DFT results

Calculations on Ti₄WAu₃ [P4/mmm] with r2SCAN yield a volume of 16.9 Å³/atom.
Calculations on Ta₂Cu [I4/mcm] with optB86b-vdW yield a volume of 15.9 Å³/atom.
Calculations on AgRhSnS₃ [Cmcm] with r2SCAN yield a volume of 20.9 Å³/atom.
With SevenNet-l3i5 (machine-learned potential), we obtain for W₂Co₃Ag₃ [Amm2] (at 5 GPa) a volume of 14.5 Å³/atom.
Calculations on Zn2Cd2Se3Te [Pm] with AM05 yield a volume of 27.3 Å³/atom.
With r2SCAN, we obtain for CrC [Fm3̄m] a volume of 8.9 Å³/atom.
Calculations on USe2Cl [Cmcm] with r²SCAN+rVV10 yield a volume of 25.4 Å³/atom.
Calculations on YbPdGa₂ [Cmcm] with r2SCAN yield a volume of 18.3 Å³/atom.
With PET-OMat-S (machine-learned potential), we obtain for KCuH₃ [P6₃/mmc] a volume of 13.0 Å³/atom.
With r2SCAN, we obtain for Mg2GaNbN4 [Pmn21] a volume of 12.6 Å³/atom.
Calculations on a random substitutional alloy of CoCrB [I4/mcm] with r2SCAN yield a volume of 9.0 Å³/atom.
Calculations on spinel CdIn₂S₄ with r2SCAN yield a volume of 23.2 Å³/atom. Experiment gives it a volume of 22.48 Å³/atom (diffraction).